Task: estimate the r2SCAN+U result for RbTl2Ni2F7 (space group I4/mmm, tetragonal).
Answer: absolute local spin moment on Ni including SOC 1.73 μ_B

Q: What does AM05 give for ordered InAs0.8Sb0.2 (space group I-4m2, tetragonal)?
A: The cell volume per atom is 29.7 Å³ per atom.

Task: estimate the PBEsol result for Zr2Pd2InBi (space group I-42d).
Answer: lowest optical phonon frequency at Γ (imaginary shown as negative) 82.99 1/cm

Q: What does r2SCAN+D3(BJ) give for TeSe2 (space group C2/m, monoclinic)?
A: The lattice parameter a is 8.039 Å, the unit-cell parameter b is 3.944 Å, the c-axis length is 5.336 Å, the density is 5.609 g/cm^3, the mean nearest-neighbour distance is 2.546 Å and the ∠(a, c) of the conventional cell is 92.31 °.

Task: estimate the r2SCAN+U result for In2NpBr4Cl2 (space group C2/m, monoclinic).
Answer: Bader volume averaged over In sites 35.1 Å3, Bader volume averaged over Np sites 19.1 Å3, Bader volume averaged over Br sites 39.2 Å3 and Bader volume averaged over Cl sites 33.5 Å3

Q: What does r2SCAN give for FrNbF6 (space group R-3, rhombohedral) (remark: doubtful)?
A: The m_e* is 7.16 mₑ.

Q: What does r2SCAN+rVV10 with HSE06 band edges give for lead on the thallium site (Pb_Tl) in Li3TlTiS4 (space group P-43m, cubic) (remark: further charges may be stable)?
A: The N_unpaired (q = +1) is 0.00 and the N_unpaired (q = 0) is 1.

Task: estimate the HSE06 result for GdYCu2O4 (space group P-3m1, trigonal).
Answer: theoretical minimum direct energy gap 4.03 eV and theoretical energy gap including spin-orbit interaction 3.89 eV

Task: estimate the HSE06 result for C16H18OS (space group P-1, triclinic).
Answer: theoretical E_g 4.91 eV

Task: estimate the PBE result for iron pyroborate (space group P-1, triclinic).
Answer: lattice parameter a 3.141 Å, unit-cell parameter b 6.542 Å, c-axis length 8.948 Å, lattice angle α 103.12 °, lattice parameter β 88.62 ° and unit cell angle ∠(a, b) 94.13 °
Experimentally, it has a = 3.239, b = 6.168, c = 9.387 Å (single crystal, single-crystal X-ray diffraction, on the paper's own axes).

Q: What does r2SCAN give for HfCuSi2 (space group P4/nmm, tetragonal)?
A: The square root of the c-axis mean-square displacement (MSD) of Hf at 298 K is 0.057 Å, the 298 K rms displacement ⟨u_⊥c²⟩^(1/2) of hafnium atoms is 0.058 Å, the square root of the c-axis mean-square displacement (MSD) of Cu at 298 K is 0.080 Å, the 298 K rms displacement ⟨u_⊥c²⟩^(1/2) of copper atoms is 0.070 Å, the square root of the c-axis mean-square displacement (MSD) of Si at 298 K is 0.078 Å and the 298 K rms displacement ⟨u_⊥c²⟩^(1/2) of silicon atoms is 0.068 Å.

Task: estimate the r2SCAN result for a (011)-oriented Sc3SeS2 surface (space group Immm, orthorhombic) (top layer Se, then Sc).
Answer: WF 4.39 eV

Task: estimate the r2SCAN+D3(BJ) result for LaGdH2I4 (space group C2/m, monoclinic).
Answer: cell volume per atom 28.6 Å³ per atom

Q: What does r2SCAN give for CaLaGe3 (space group Cmcm, orthorhombic)?
A: The compression modulus is 61 GPa.

Q: What does r2SCAN give for YRuSn2 (space group Cmcm, orthorhombic)?
A: The reflectance at a wavelength of 450 nm is 48 %, the reflectance at a wavelength of 550 nm is 46 %, the reflectance at a wavelength of 633 nm is 47 % and the reflectance at a wavelength of 650 nm is 48 %.

Task: estimate the r2SCAN result for YbRuIrSi2 (space group I-4m2, tetragonal).
Answer: Yb 5d partial density of states at the Fermi level per eV per Yb atom 0.34, Yb 4f partial density of states at the Fermi level per eV per Yb atom 2.51, Ru 4d partial density of states at the Fermi level per eV per Ru atom 0.46, Ir 5d partial density of states at the Fermi level per eV per Ir atom 0.24 and Si 3p partial density of states at the Fermi level per eV per Si atom 0.16

Q: What does r2SCAN shifted to the HSE06 gap+SOC give for matlockite-type strontium fluoroiodide?
A: The refractive index at 589 nm (E ⊥ c) is 1.93 and the n_c(589 nm) is 1.87.

Task: estimate the r2SCAN result for TiNiSi-type TbPdAl.
Answer: stiffness coefficient c11 141 GPa, stiffness coefficient c12 71.2 GPa, stiffness coefficient c13 85.9 GPa, stiffness coefficient c22 161 GPa, stiffness coefficient c23 87.3 GPa and stiffness coefficient c33 145 GPa

Task: estimate the r2SCAN result for La2RhPt6B (space group R-3m).
Answer: La 5d partial density of states at the Fermi level per eV per La atom 0.34, La 4f partial density of states at the Fermi level per eV per La atom 0.047, Rh 4d partial density of states at the Fermi level per eV per Rh atom 1.07, Pt 5d partial density of states at the Fermi level per eV per Pt atom 0.47 and B 2p partial density of states at the Fermi level per eV per B atom 0.40

Q: What does r2SCAN give for a (100)-oriented A15 Zr3Sn surface (top layer half a layer of Zr, then Zr2Sn)?
A: The isotropic part of the surface stress tensor (positive for tension) is 1.6 N/m.

Q: What does r2SCAN+rVV10 give for LiCa2PaS5 (space group Cmc2_1, orthorhombic)?
A: The occupation n_6d per Pa atom is 2.7, the occupation n_5f per Pa atom is 1.7, the occupied Pa 5f band center relative to the valence band maximum is -1.12 eV, the occupation n_3p per S atom is 4.9 and the occupied S 3p band center relative to the valence band maximum is -1.53 eV.

Task: estimate the HSE06 result for Na2SO3 (space group P-3).
Answer: electronic dielectric constant 2.39, refractive index 1.55, optical birefringence 0.053, reflectance in the transparent region below the gap 0.046 and α_el 5.89 Å³ per formula unit
In experiments on it, the refractive index is 1.565 (hexagonal, at 589 nm, anisotropic crystal).

Q: What does r2SCAN give for TiV3Zn2C2 (space group P3m1)?
A: The electron-phonon resistivity at 300 K is 85.1 μΩ cm.

Q: What does r2SCAN give for a neutral P vacancy in YZnPO (space group R-3m) (P-rich)?
A: The unrelaxed formation energy E_f is 3.84 eV.

Q: What does r2SCAN+rVV10 give for RhOF (space group Pmmn, orthorhombic) (300 K)?
A: The phononic part of the thermal conductivity is 64 W m⁻¹ K⁻¹, the k_L (no isotope scattering) is 64 W m⁻¹ K⁻¹, the lattice thermal conductivity including grain-boundary scattering (100 nm grains) is 33 W m⁻¹ K⁻¹, the lattice contribution to the thermal diffusivity is 23 mm²/s, the isochoric heat capacity Cv is 2.73 MJ/(m³ K) and the anharmonic phonon linewidth as a percentage of phonon frequency (weighted by heat capacity) is 0.51.

Q: What does r2SCAN give for Ru2CuAl3 (space group Cmmm, orthorhombic)?
A: The E_f is -0.67 eV atom⁻¹.

Task: estimate the r2SCAN+rVV10 result for C18H20N4O8 (space group P-1, triclinic).
Answer: m_e* 6.10 mₑ

Q: What does r2SCAN give for a (10-11)-oriented YSc6Zr surface (space group P-6m2, hexagonal) (top layer YSc, then ScZr)?
A: The WF is 3.12 eV.

Task: estimate the r2SCAN+rVV10 result for non-crystalline Al0.41Si0.26Mg0.19Sr0.14O1.465 (remark: a learned potential made the glass; this method failed its lab check; its conductivities tend to be low).
Answer: vibrational thermal conductivity at 100 K in the Allen–Feldman model 0.454 W m⁻¹ K⁻¹, vibrational thermal conductivity at 150 K in the Allen–Feldman model 0.652 W m⁻¹ K⁻¹, vibrational thermal conductivity at 200 K in the Allen–Feldman model 0.791 W m⁻¹ K⁻¹, vibrational thermal conductivity at 250 K in the Allen–Feldman model 0.889 W m⁻¹ K⁻¹, vibrational thermal conductivity at 400 K in the Allen–Feldman model 1.05 W m⁻¹ K⁻¹ and vibrational thermal conductivity at 500 K in the Allen–Feldman model 1.10 W m⁻¹ K⁻¹

Task: estimate the B1WC result for Nowotny–Juza lithium zinc arsenide.
Answer: theoretical E_g 1.53 eV
When it is measured, the band gap is 1.51 eV.

Task: estimate the r2SCAN+rVV10 result for Cs4CdSb2 (space group R-3m, rhombohedral).
Answer: m_e* 0.29 mₑ

Q: What does r2SCAN give for Rh2CoPtAl4 (space group R-3m, rhombohedral) (-2% biaxial strain parallel to (0001))?
A: The near-Fermi-level density of states (DOS, window half-width ≈ 0.2 eV) is 0.216 states/eV per atom, the degree of spin polarisation around E_F is 37.62 % and the largest single-site spin moment (m_max) is 1.283 μ_B.